First-principles data

With r2SCAN + SOC, we obtain for Pd3Co (I4/mmm) a magnetocrystalline anisotropy constant of 1.05 MJ/m³, an anisotropy energy E_ani of 0.37 meV per magnetic atom, a magnetic anisotropy field HK of 4.1 T, a magnetic hardness parameter κ of 1.77, a BH_max limit of 83 kJ/m³ and a net spin magnetization of 0.65 T. Experiment gives Co0.25Pd0.75 (alloy, Fm-3m) a magnetic anisotropy constant of 0.07 MJ/m³ (perpendicular film anisotropy Ku = MsHk/2, 50 nm sputtered film on MgO seed, nominal composition, approximate). Experiment gives Pd3Co (alloy, Fm-3m) a saturation moment per atom of 0.85 μB (magnetic induction).
With r2SCAN + SOC, we obtain for Pt3Ni2 (R-3m) a magnetocrystalline anisotropy constant of 5.88 MJ/m³ and an anisotropy energy E_ani of 1.3 meV per magnetic atom.
Calculations on PtNi2La (R-3m) with r2SCAN + SOC yield a magnetocrystalline anisotropy constant of 0.45 MJ/m³, an anisotropy energy E_ani of 0.093 meV per magnetic atom and a net spin magnetization of 0.08 T.
Calculations on MnY2Se4 (Fd-3m) with r2SCAN + SOC yield a magnetocrystalline anisotropy constant of 0.026 MJ/m³ and an anisotropy energy E_ani of 0.031 meV per magnetic atom.
Calculations on Ti2FePdBi2 (I-42d) with r2SCAN + SOC yield a magnetocrystalline anisotropy constant of -0.25 MJ/m³ and an anisotropy energy E_ani of -0.18 meV per magnetic atom.
With r2SCAN + SOC, we obtain for Pt4Ni4Fe3 (Immm) a magnetocrystalline anisotropy constant of 5.13 MJ/m³, an anisotropy energy E_ani of 0.65 meV per magnetic atom, a magnetic anisotropy field HK of 11 T, a magnetic hardness parameter κ of 2.19, a BH_max limit of 268 kJ/m³ and a net spin magnetization of 1.16 T.
Calculations on Pt3Mn2Ta (P4/mmm) with r2SCAN + SOC yield a magnetocrystalline anisotropy constant of 1.19 MJ/m³ and an anisotropy energy E_ani of 0.34 meV per magnetic atom.
With r2SCAN + SOC, we obtain for CrH2 (I4/mmm) a magnetocrystalline anisotropy constant of -1.33 MJ/m³ and an anisotropy energy E_ani of -0.17 meV per magnetic atom.
Calculations on Mn2ScYSi2C (Cm) with r2SCAN + SOC yield a magnetocrystalline anisotropy constant of 0.13 MJ/m³ and an anisotropy energy E_ani of 0.045 meV per magnetic atom.
With r2SCAN + SOC, we obtain for Ti2Co12P7 (P-6) a magnetocrystalline anisotropy constant of 0.27 MJ/m³, an anisotropy energy E_ani of 0.13 meV per magnetic atom, a magnetic anisotropy field HK of 1.8 T, a magnetic hardness parameter κ of 1.57, a BH_max limit of 28 kJ/m³ and a net spin magnetization of 0.37 T.
Calculations on ScBa2F8 (C2/m) with r2SCAN + SOC yield a magnetocrystalline anisotropy constant of 0.023 MJ/m³, an anisotropy energy E_ani of 0.012 meV per magnetic atom and a net spin magnetization of 0.07 T.
Calculations on Ir6RuCo (P4/mmm) with r2SCAN + SOC yield a magnetocrystalline anisotropy constant of 1.93 MJ/m³ and an anisotropy energy E_ani of 1.3 meV per magnetic atom.
With r2SCAN + SOC, we obtain for VCaK2Cl6 (Fm-3m) a magnetocrystalline anisotropy constant of -0.0031 MJ/m³ and an anisotropy energy E_ani of -0.0052 meV per magnetic atom.